{"formula": "Li2CaLuMgAlN4", "sg": "P21/c, No. 14", "case": "pH: 7", "xc": "a Pourbaix diagram (r2SCAN, with tabulated energies of ions and oxides)", "driving force to decompose in water at pH 7 and 1.23 V [eV per atom]": 3.30, "share of its atoms other than O and H that dissolve or leave as gas at pH 7 and 1.23 V [%]": 90}
{"formula": "Nb3SiC", "sg": "Cmcm, No. 63", "case": "pH: 7", "xc": "a Pourbaix diagram (r2SCAN, with tabulated energies of ions and oxides)", "driving force to decompose in water at pH 7 and 1.23 V [eV per atom]": 7.46, "share of its atoms other than O and H that dissolve or leave as gas at pH 7 and 1.23 V [%]": 40, "volume of the solids with oxygen that it turns into at pH 7 and 1.23 V, over its own": 1.8}